r2SCAN+U gives Cu2Ge4O13Sc2 (P21/m) a volume of 13 Å³/atom. In experiments on it, the volume is 12.42 Å³/atom (diffraction).

DFT (r2SCAN) gives AuSi3SrY (Fmmm) a plasma frequency of 3.22 eV, a rms Fermi velocity of 4.56 ×10⁵ m/s, a resistivity times mean free path of 23.0 ×10⁻¹⁶ Ω m², a lowest plasma frequency of 2.78 eV, a highest plasma frequency of 3.78 eV and a resistivity times mean free path along best axis of 16.7 ×10⁻¹⁶ Ω m².

DFT (r2SCAN) predicts that CaO6Sc2Zr (R3) has a r2SCAN gap without the coupling of 4.91 eV.

r2SCAN with HSE06 band edges gives the Ca_i defect in parawollastonite (CaO3Si) (remark: further charges may be stable) a zero phonon line (hole capture at charge +1) of 5.77 eV, a relaxation energy (hole capture at charge +1) of 1.30 eV, a mean phonon energy (hole capture at charge +1) of 62 meV, a lower bound on the Huang Rhys factor (hole capture at charge +1) of 21.1, a classical barrier to nonradiative capture (hole capture at charge +1) of 3.84 eV and an emission peak if radiative (hole capture at charge +1) of 4.47 eV.

DFT (r2SCAN) predicts that Ca2Ir2Sn (C2/c) has a states at Fermi level with spin-orbit coupling of 0.17 per eV per atom.

HSE06 + SOC gives hole transport in ordered Ge0.25Si0.75O2 (P3221) (remark: The holes are so heavy that they may hop rather than move in bands, which the calculation assumes) a Seebeck coefficient at 600 K (doping 1e+18 per cm³) of 849 μV/K, a Seebeck coefficient at 600 K (doping 1e+19 per cm³) of 651 μV/K, a Seebeck coefficient at 600 K (doping 1e+20 per cm³) of 452 μV/K and a Seebeck coefficient at 600 K (doping 1e+21 per cm³) of 256 μV/K.

DFT (PBEsol) gives CuMo6Rh (Pm-3) a bulk modulus of 270 GPa.

DFT (r2SCAN) gives Ba2Ga4Pd3Sn (P-4m2) a formation energy of -0.6 eV/atom.

r2SCAN+D3 predicts that glassy Ge–Sb–Te–S (9 at.% Ge, 13 at.% Sb, 22.6 at.% Te and 55.4 at.% S) (remark: a learned potential made the glass) has a formation energy of -0.089 eV/atom.

DFT (r2SCAN) gives a-Fe–Co–Zr (78 at.% Fe, 12 at.% Co and 10 at.% Zr) (remark: a learned potential made the glass; some cells are partly ordered) a density of 7.66 g/cm³.

HSE12+SOC predicts that AgF6KZr (P312) (at 10 GPa) has a theoretical smallest direct gap of 5.784 eV.

r2SCAN+rVV10 gives a film of hexagonal LaZn5(10-10) on tetragonal copper cadmium tin sulfide (001) a shortest distance across of 2.39 Å and an interface dipole of -1.73 eV.